First-principles data

We ran r2SCAN+U on triclinic IrCoSr₂O₆ in P-1 and found that its cell volume per atom is 12.3 Å³/atom. We ran r2SCAN+rVV10 shifted to the HSE06 gap on monoclinic C₁₀H₁₁BrO₃ in Cc and found that its refractive index at 589 nm in a direction 47° from the a axis is 1.63, its refractive index at 589 nm for light polarized along b is 1.84 and its principal index of refraction at λ = 589 nm with vibration direction 31° from c is 1.86. When melt-quenched amorphous Si₀.₆₉Mg₀.₃₁Ox is calculated with r2SCAN+rVV10 (remark: a learned potential made the glass), the average Born effective charge of Mg is 2.03 e, the average Born effective charge of O is -1.64 e and the average Born effective charge of Si is 3.12 e. We ran HSE06 on monoclinic ordered Sc₃GeTe₀.₅S₁.₅ in C2/m and found that its computed band gap including spin-orbit coupling is 0.00 eV. We ran PBEsol on tetragonal GaCuMg₄ in I422 (under biaxial strain of +3% in the (100) plane, other dimensions fixed) (remark: without LO-TO splitting) and found that its top zone-centre optical mode is 248 cm⁻¹. When tetragonal Cd₂PF(100) in I4₁/amd is calculated with r2SCAN+rVV10, the work function Φ is 4.34 eV. We ran HSE06 on the (201) surface of Dy2Be2GeO7 in P-421m (ending in 2 O over O, from the bulk band edges) (remark: 4f levels left out) and found that its CBM depth below vacuum is 1.24 eV. When CdIn2SiAs4 in I-42m is calculated with PET-OMAD-S (machine-learned potential), the lowest optical-branch frequency at the BZ center (negative for an imaginary mode) is 44.28 cm⁻¹, the mean κ_lat (T = 300 K) is 7.350 W m⁻¹ K⁻¹, the 300 K lattice thermal conductivity (LTC) transverse to the c axis is 7.599 W m⁻¹ K⁻¹, the lattice thermal conductivity in the c direction at 300 K is 6.851 W m⁻¹ K⁻¹ and the mean phonon thermal conductivity κ_ph at 300 K, excluding phonon-isotope scattering is 7.418 W m⁻¹ K⁻¹. When an atomically thin sheet of monoclinic PtCoSe₄ in C2/m (2-layer slab) is calculated with r2SCAN+rVV10, the cleaving energy is 0.67 J m-2. We ran r2SCAN on LaScMnGe2 in I-4m2 (remark: metallic, and in good metals electrons carry most of the heat) and found that its Pugh's ratio B/G is 1.38, its v_l is 5.08 km s⁻¹, its transverse wave speed c_T is 3.08 km s⁻¹, its average speed of sound is 3.41 km s⁻¹, its Debye temperature (Θ_D) is 363 K and its minimum lattice thermal conductivity κ_min is 0.80 W m⁻¹ K⁻¹. We ran r2SCAN on trigonal MgLa₆Ge₂S₁₄ in P3 and found that its computed bandgap is 2.32 eV. When rhombohedral Fe₃WP₆O₂₄ in R3 is calculated with r2SCAN+U, the net spin moment is 0.24 μB/atom. We ran r2SCAN with HSE06 band edges on the point defect Hᵢ in monazite-type bismuth phosphate in P2₁/c (at the allowed chemical potentials that minimize its formation energy) and found that its formation energy in the +1 charge state with the Fermi level at the valence band maximum is -2.24 eV and its formation energy in the -1 charge state with the Fermi level at the valence band maximum is 6.39 eV. We ran r2SCAN on Hf2ZrNiPd3As4 in Pm and found that its number of 4d electrons per palladium atom in filled states is 9.2, its centroid of the occupied Pd 4d PDOS (E_F = 0) is -3.93 eV, its number of 4s electrons per arsenic atom in filled states is 1.5, its centroid of the occupied As 4s PDOS (E_F = 0) is -12.13 eV, its number of 4p electrons per arsenic atom in filled states is 3.7 and its centroid of the occupied As 4p PDOS (E_F = 0) is -4.27 eV. We ran r2SCAN+rVV10 on magnesium (0001) deposited on diniobium carbide (0001) and found that its work of interfacial separation per unit area is 2.98 J m-2, its work of adhesion (capped at twice the metal surface energy) is 1.33 J m-2, its equilibrium contact angle is 0 ° and its interfacial distance is 2.46 Å. When orthorhombic CoScSi₂ in Pnma is calculated with r2SCAN, the PDOS(E_F) of scandium 3d orbitals per eV per atom of Sc is 0.28, the PDOS(E_F) of cobalt 3d orbitals per eV per atom of Co is 0.24 and the PDOS(E_F) of silicon 3p orbitals per eV per atom of Si is 0.089. We ran r2SCAN on monoclinic Cu₂PO₄F in C2/c and found that its Pugh's ratio B/G is 2.38, its v_l is 6.66 km s⁻¹, its transverse wave speed c_T is 3.45 km s⁻¹, its average speed of sound is 3.87 km s⁻¹, its Debye temperature (Θ_D) is 521 K and its minimum lattice thermal conductivity κ_min is 1.5 W m⁻¹ K⁻¹. We ran r2SCAN on Mg3PdPt in Cmcm and found that its asymmetry parameter η of the Pd EFG tensor is 0.06. We ran BEEF-vdW on monoclinic Mo₂TaSi₆(100) in C2/m (thickness t = 11.8 Å) and found that its N(E) within ~0.2 eV of E_F is 0.346 states/eV per atom. We ran HSE06 on Y3Mn3Zn2N2 in R-3m and found that its computed bandgap is 0.00 eV. When KTaO3 in Pm-3m (+2.4% uniaxial strain along [001]) is calculated with HSE06, the computed lowest direct band-gap energy E_dir is 4.143 eV. Experimentally, unstrained KTaO3 (Pm-3m) has a smallest direct gap of 4.35 eV (single crystal, spectroscopic ellipsometry). We ran PBEsol+DMFT on orthorhombic Ni₂Fe₃(001) in Pmna (thickness t = 11.3 Å) and found that its maximum dynamically screened moment of a d shell in the paramagnetic state is 2.443 Bohr magnetons and its maximum equal-time d-shell moment is 2.702 Bohr magnetons. We ran r2SCAN+U on cubic MnSr₆O₈ in Fm-3m and found that its average Bader volume per Sr atom is 17.4 Å³, its average Bader volume per Mn atom is 7.5 Å³ and its average Bader volume per O atom is 16.7 Å³. We ran r2SCAN on trigonal RhRu in P-3m1 and found that its λ_dip (reflectance) is 670 nm and its R at the reflectance dip is 69 %.